With PBEsol+DMFT at 600 K with a fixed double counting, we obtain for LiNiN (lithium nickel nitride) [P-6m2] (double counting: fixed, bands: pbesol, kelvin: 600) a magnetic ions' share of the states at the poorer edge of the gap by DMFT, taken as 0 if there is no gap or a wide band sets it of 0.00 %.
With vdW-DF-cx, we obtain for a gallium-for-lead substitution (site 1 of 2) in Pb2HfSnO6 (lead hafnium tin oxide) [R3] (1 of 6 replaced) a net spin moment of the cell of 1 μB and a largest spin moment on one atom of 0.576 μB.
With r2SCAN, we obtain for Sc2Pt2Al3Ge (scandium platinum aluminum germanide) [Cm] a colour CIELAB (L*) of 77, a colour CIELAB (a*) of 0.00, a colour CIELAB (b*) of 3 and a colour CIELAB (C*) of 3.
With r2SCAN shifted to the HSE06 gap, we obtain for Na3AlH2P2O9 [C2/m] a refractive index at long wavelengths of 1.52, an electronic permittivity of 2.32, a refractive index at 589 nm of 1.53, a birefringence at long wavelengths of 0.021, a birefringence at 589 nm of 0.022 and a Abbe number of 85.
Calculations on a neutral zirconium vacancy defect in Sr7ZrB6O18 [R-3] (at the Zr-rich extreme) with r2SCAN yield a unrelaxed formation energy of 16.94 eV and a change of net moment of 4 μB.
With r2SCAN, we obtain for the Ti-Au-Ga compound TiAuGa2 [P4/mmm] (remark: metallic, and in good metals electrons carry most of the heat) a bulk over shear modulus of 2.57, a longitudinal sound speed of 4.46 km/s, a transverse sound speed of 2.25 km/s, a mean sound speed of 2.53 km/s, a Debye temperature of 299 K and a minimum lattice thermal conductivity of 0.79 W/(m K).
Calculations on MnCo2Ge [Fm-3m] (+2% biaxial strain in the (111) plane) with HISS yield a calculated band gap of 0.00 eV. Measurements on unstrained MnCo2Ge (L21 Heusler, Fm-3m) find a band gap of 0 eV (metallic, no gap).
With r2SCAN, we obtain for ZnCd5Hg4Te2S8 [C2] an electronic permittivity by r2SCAN of 7.70.
Calculations on Sr3Al2WO9 [P-3m1] with r2SCAN yield a rms displacement at 298 K (Sr, c) of 0.072 Å, a rms displacement at 298 K (Sr, perpendicular to c) of 0.073 Å, a rms displacement at 298 K (Al, c) of 0.060 Å, a rms displacement at 298 K (Al, perpendicular to c) of 0.059 Å, a rms displacement at 298 K (W, c) of 0.048 Å and a rms displacement at 298 K (W, perpendicular to c) of 0.049 Å.
With r2SCAN+rVV10, we obtain for CsHBr2 [I4/mcm] an energy above hull of 5 meV/atom, a cohesive energy of 2.71 eV/atom and a density of 3.66 g/cm³.
Calculations on half-Heusler sodium zinc antimonide with LDA yield a volume of 21.9 Å³/atom. Experiment gives NaZnSb (P4/nmm) a volume of 24.61 Å³/atom (diffraction).
Calculations on NiTl2GeO6 [P2_1/c] with r2SCAN+U yield a net moment of 0.00 μB/atom.